We ran r2SCAN+rVV10 on C14H18O8 (P2_1) and found that its formation energy from the elements is -0.5 eV atom⁻¹.
When monoclinic dicopper tin trisulfide is calculated with r2SCAN+D3, the formation energy from the elements is -0.4 eV atom⁻¹. In the lab, it shows a formation enthalpy of -263.8 kJ/mol (powder, measured enthalpy of 2CuS + SnS reaction).
We ran r²SCAN on the Ba-Ca-Zn-Al compound BaCaZn2Al2 (P-3m1) and found that its formation energy from the elements is -0.3 eV atom⁻¹.
We ran LDA on cesium yttrium cadmium bromide (CsYCdBr6) (P312) and found that its formation energy from the elements is -1.9 eV atom⁻¹.
When Fe2Te4O11 (P2_1/c) is calculated with r2SCAN+U, the formation energy from the elements is -1.3 eV atom⁻¹.
We ran r2SCAN+rVV10 on rubidium mercury uranium bromide (Rb2Hg2UBr6) (C2/m) and found that its formation energy from the elements is -1.4 eV atom⁻¹.
We ran MACE-MPA-0 (machine-learned potential) on GeAs2Te4 (R3m) (R3m order with 30% unlike pairs) (remark: doubtful: it includes the strain energy of another functional's geometry) and found that its formation energy from the elements is -0.1 eV atom⁻¹.
When the Ba-Ag-Zn compound Ba2AgZn7 (P-4m2) is calculated with r²SCAN, the formation energy from the elements is -0.2 eV atom⁻¹.
We ran r²SCAN on the Hf-Mn-Ga compound HfMnGa (I4mm) and found that its formation energy from the elements is -0.1 eV atom⁻¹.
We ran r²SCAN on B19 TiAu (Pmma) and found that its formation energy from the elements is -0.5 eV atom⁻¹.
When CuC3N7H4 (P-1) is calculated with r2SCAN+rVV10, the formation energy from the elements is 0.2 eV atom⁻¹.
When barium yttrium aluminum oxide (Ba6Y2Al4O15) (P2/c) is calculated with r²SCAN, the formation energy from the elements is -3.3 eV atom⁻¹.
We ran r²SCAN on chromium uranium sulfide (CrUS3) (Pnma) and found that its formation energy from the elements is -1.5 eV atom⁻¹.
We ran vdW-DF3-opt1 on B5N4Sb (Imm2) (remark: doubtful: it includes the strain energy of another functional's geometry) and found that its formation energy from the elements is -0.4 eV atom⁻¹.
When Y3Pd5Cu2 (P4/mbm) is calculated with r²SCAN, the formation energy from the elements is -0.7 eV atom⁻¹.
We ran r²SCAN on the Zr-Ir-In compound ZrIrIn5 (P4/mmm) and found that its formation energy from the elements is -0.3 eV atom⁻¹.